Computed values

Within a hybrid's calculation of manganese's light (HSE06 ΔSCF on r²SCAN+U's structure, scaled to measurement), rock-salt CaO in Fm3̄m, #225 is found to have a luminescence energy of divalent manganese of 2.10 eV.
SrCdP₂O₇ in P2₁/c, #14 was studied in a hybrid's calculation of manganese's light (HSE06 ΔSCF on r²SCAN+U's structure, scaled to measurement), where its luminescence energy of divalent manganese equals 1.95 eV.
Within a hybrid's calculation of manganese's light (HSE06 ΔSCF on r²SCAN+U's structure, scaled to measurement), Mg3NF3 in Pm-3m is found to have a luminescence energy of divalent manganese of 1.83 eV.
Cd(OH)₂·2H₂O in C2/m, #12 was studied in a hybrid's calculation of manganese's light (HSE06 ΔSCF on r²SCAN+U's structure, scaled to measurement), where its luminescence energy of divalent manganese equals 1.66 eV.
beta-Zn₂P₂O₇ in C2/m, #12 was studied in a hybrid's calculation of manganese's light (HSE06 ΔSCF on r²SCAN+U's structure, scaled to measurement), where its luminescence energy of divalent manganese equals 1.75 eV.
Within a hybrid's calculation of manganese's light (HSE06 ΔSCF on r²SCAN+U's structure, scaled to measurement), ordered inverse spinel Mg₂SnO₄ in P4₁22, #91 is found to have a luminescence energy of divalent manganese of 2.42 eV.
CdSe2O5 in C2/c was studied in a hybrid's calculation of manganese's light (HSE06 ΔSCF on r²SCAN+U's structure, scaled to measurement), where its luminescence energy of divalent manganese equals 1.91 eV.
CdP₂O₆ in I4̄, #82 was studied in a hybrid's calculation of manganese's light (HSE06 ΔSCF on r²SCAN+U's structure, scaled to measurement), where its luminescence energy of divalent manganese equals 2.48 eV.
Within a hybrid's calculation of manganese's light (HSE06 ΔSCF on r²SCAN+U's structure, scaled to measurement), BaZnSiO4 in P63 is found to have a luminescence energy of divalent manganese of 2.24 eV.
nordenskiöldine (CaSn(BO₃)₂) was studied in a hybrid's calculation of manganese's light (HSE06 ΔSCF on r²SCAN+U's structure, scaled to measurement), where its luminescence energy of divalent manganese equals 2.36 eV.
Within a hybrid's calculation of manganese's light (HSE06 ΔSCF on r²SCAN+U's structure, scaled to measurement), SrZnCl₄ in I4₁/a, #88 (ion: Mn2+) is found to have a luminescence energy of divalent manganese of 2.30 eV.